Computed values

PtNdSb (F-43m)
functional: GGA-PBE
volume: 25.8 Å³/atom

rock-salt TiC, ε<sub>biax</sub> = -1.2% in the (001) plane
functional: rev-vdW-DF2
volume: 9.9 Å³/atom
experiment: unstrained TiC (Fm-3m): volume 10.13 Å³/atom (diffraction)

Ge (I-43d)
functional: GGA-PBE
volume: 20.5 Å³/atom
experiment: Ge (Fd-3m): volume 22.63 Å³/atom (298 K, diffraction)

Cs2O (Pnnm)
functional: r2SCAN+rVV10
volume: 31.2 Å³/atom
experiment: Cs2O (R-3m): volume 33.10 Å³/atom (diffraction)

hexagonal diamond Sn (P6<sub>3</sub>/mmc)
functional: GGA-PBEsol
volume: 35.0 Å³/atom
experiment: Sn (I41/amd): volume 27.06 Å³/atom (298 K, diffraction)

CdZn<sub>3</sub>Se<sub>2</sub>STe (Pmm2)
functional: Stillinger-Weber (force field)
volume: 24.7 Å³/atom

NbTaC<sub>2</sub> (P4/mmm)
functional: PET-MAD-S 1.6 (machine-learned potential)
volume: 11.2 Å³/atom

vacancy-ordered double perovskite SnCs<sub>2</sub>Cl<sub>6</sub> (Fm-3m), ε<sub>biax</sub> = +0.5% in the (001) plane
functional: r²SCAN
volume: 31.9 Å³/atom
experiment: unstrained SnCs2Cl6 (Fm-3m): volume 30.77 Å³/atom (diffraction)

KMnFeF6 (F-43m)
functional: r2SCAN+rVV10
volume: 14.2 Å³/atom

Au<sub>2</sub>K (P6/mmm)
functional: PBE+D3
volume: 26.9 Å³/atom
experiment: Au2K (P63/mmc): volume 22.34 Å³/atom (diffraction)

Ruddlesden-Popper SnBa<sub>2</sub>O<sub>4</sub>, 4.5 GPa
functional: rigid-ion Morse (force field)
volume: 15.7 Å³/atom
experiment: SnBa2O4 (I4/mmm) at ambient pressure: volume 16.17 Å³/atom (diffraction)

AsBr3Ra3 (Pm-3m)
functional: r2SCAN+rVV10
volume: 44.4 Å³/atom